Simulation summary

r²SCAN+rVV10 run on C5H18CeClO10 (P-1, triclinic) finished: number of electrons in occupied 5d states per Ce atom = 1.1, mean energy of the filled cerium 5d states measured from the valence band edge = -6.69 eV, number of electrons in occupied 4f states per Ce atom = 1.2, mean energy of the filled cerium 4f states measured from the valence band edge = -0.28 eV, number of electrons in occupied 1s states per H atom = 0.5, mean energy of the filled hydrogen 1s states measured from the valence band edge = -8.42 eV
r²SCAN+U run on Cr1 F6 Mo1 (R-3, rhombohedral), T/K = 300 finished: phonon frequency at 50% of cumulative κ_lat (grain size 100 nm) = 81 cm^-1, phonon frequency at 90% of cumulative κ_lat (grain size 100 nm) = 225 cm^-1
r²SCAN+D3(BJ)-ATM run on C22H14N2 (P2_1/c, monoclinic), at 4.5 GPa finished: average volume per atom = 7.7 Å³ per atom [measured: C22H14N2 (P21/c) at ambient pressure: volume 9.59 Å³/atom (293 K, diffraction)]
r²SCAN+rVV10 run on Tl(0001)/NaCl(001) interface finished: film–substrate separation = 3.54 angstrom
HSE06 run on Ca1 Ga3 Li1 Ru1 (R3m, rhombohedral), under biaxial strain of +0.75% in the (0001) plane finished: lowest zone-center optical phonon frequency (negative if imaginary) = 113.4 cm^-1
r²SCAN with HSE06 band edges run on Ba3 F3 N1 (P2_1/m, monoclinic), vacant N site (Va(N)), host decomposition products as atomic reservoirs (remark: further charges may be stable) finished: defect formation energy E^f for a mid-gap Fermi level = 0.53 eV
HSE06 run on SiC (carborundum) (P6_3mc, hexagonal), Ca(i) migration, 4H, q=+2 finished: migration barrier in the (0 0 1) plane = 2.74 eV
r2SCAN run on Bi1 La1 O6 Zr1 (P312, trigonal) finished: lowest zone-center optical phonon frequency (negative if imaginary) = 79.58 cm^-1
r²SCAN+U run on La1 Li1 Np1 O5 (C2/c, monoclinic) finished: magnitude of the Np spin magnetic moment with spin-orbit coupling = 0.92 μ_B
r²SCAN+rVV10 run on Tl4PbTe3 (I4/mcm) finished: ab-plane effective electron mass = 0.21 m0, c-axis electron effective mass = 0.061 m0
HSE06 run on Cl2 O16 Rb4 U5 (P2_1/c, monoclinic) finished: calculated Eg^dir = 3.47 eV, calculated band gap in the presence of spin-orbit coupling = 3.03 eV, calculated spin-orbit-corrected direct band-gap energy = 3.07 eV
r2SCAN run on Ca12Pd6Sn (Im-3) finished: palladium site moment = 0.04 μ_B, tin site moment = -0.03 μ_B
r2SCAN run on a-Fe55Co34B11 (remark: a learned potential made the glass) finished: harmonic phonon specific heat at 100 K = 0.235 J/(g K), harmonic phonon specific heat at 150 K = 0.327 J/(g K), harmonic phonon specific heat at 200 K = 0.378 J/(g K), harmonic phonon specific heat at 250 K = 0.408 J/(g K), harmonic phonon specific heat at 300 K = 0.427 J/(g K), harmonic phonon specific heat at 400 K = 0.449 J/(g K)
r²SCAN+U run on Cu2 F3 (P-1, triclinic) finished: average QTAIM atomic volume of Cu = 11.5 Å3, average QTAIM atomic volume of F = 13.3 Å3
r2SCAN run on Hf2 N2 O1 (P1, triclinic) finished: elastic constant C44 = 110 GPa, elastic constant C55 = 106 GPa, elastic constant C66 = 107 GPa, elastic constant C14 = 2.4 GPa, elastic constant C15 = 0.2 GPa, elastic constant C16 = -1.2 GPa
r2SCAN run on HfTi3C4 (Cmmm), (021) surface finished: electron work function = 4.43 eV